Computed values

formula & symmetry & case & functional & remark & calculated band gap [eV] & lab value \\
\hline
Fe$_4$Li$_5$O$_9$ & C2/m, monoclinic & - & r2SCAN+U & - & 0.8 & - \\
Tb$_3$PbLiTe$_3$ & Pm$\bar{3}$m, cubic & - & HSE06 & 4f levels left out & 0.0 & - \\
D022 vanadium trialuminide & - & +3% equibiaxial strain in (001) & LAK & - & 0.0 & - \\
TcCdCs$_2$Cl$_6$ & Fm$\bar{3}$m, cubic & - & HSE06 & - & 1.9 & - \\
HgMoF3 & Pm-3m & - & PBE & - & 0.8 & - \\
GeSiC2 & P-4m2 & - & r²SCAN & - & 1.8 & - \\
zinc blende indium(III) phosphide & - & +1% equibiaxial strain in (111) & HSE06@PBE & - & 1.2 & unstrained InP (sphalerite, F-43m): band gap = 1.3 eV \\
rock salt calcium sulphide & Fm$\bar{3}$m, cubic & at 2 gigapascals & PBE+D3 & - & 2.2 & CaS (Fm-3m) at ambient pressure: band gap = 4.5 eV \\
VLaON$_2$ & Pma2, orthorhombic & - & r2SCAN+D4 & - & 0.3 & - \\
AgCs$_2$PBr$_6$ & Fm$\bar{3}$m, cubic & - & HSE06 & - & 1.0 & - \\
YPbCl$_5$ & C2/c, monoclinic & - & r2SCAN+rVV10 & - & 3.7 & - \\
cubic strontium chloride & - & +3% equibiaxial strain in (001), other strain components zero & RPBE & - & 5.4 & unstrained SrCl2 (Fm-3m): band gap = 7.5 eV (Cl K and L2) \\
ZrCu$_2$Li$_2$S$_4$ & C2/m, monoclinic & - & r²SCAN & - & 0.3 & - \\
VCs$_2$As$_2$ & Ibam, orthorhombic & - & HSE06 & - & 0.9 & - \\
KMn$_2$PSe & I4mm, #107 & - & r2SCAN+rVV10 & - & 0.9 & - \\
SrCuScS3 & Cmcm & - & HSE06 & - & 1.9 & band gap = 2.24 eV (powder, diffuse reflectance) \\
Sr$_2$H$_3$I & P$\bar{3}$m1, trigonal & - & G0W0 with spin-orbit coupling & - & 4.1 & - \\
RhLiRb$_2$Br$_6$ & Fm$\bar{3}$m, cubic & - & HSE06 & - & 2.3 & - \\
VHfN$_2$ & R3m, rhombohedral & - & r²SCAN & - & 0.0 & - \\
LaAuO$_6$Se & P$\bar{1}$, triclinic & - & an optimally tuned hybrid with spin-orbit coupling & - & 4.1 & - \\
Mg$_6$SbPN$_2$ & P4/mmm, tetragonal & - & HSE06 & - & 1.8 & - \\
GaIn$_2$NiO$_6$ & Amm2, orthorhombic & - & r2SCAN+U & - & 0.1 & - \\
24R-SiC & R3m & +1% biaxial strain in the (0001) plane & GFN1-xTB (tight binding) & - & 2.1 & unstrained SiC (24R, R3m): band gap = 2.73 eV \\
RhAlO$_3$ & P6$_3$/mmc, hexagonal & - & HSE06 & - & 3.8 & - \\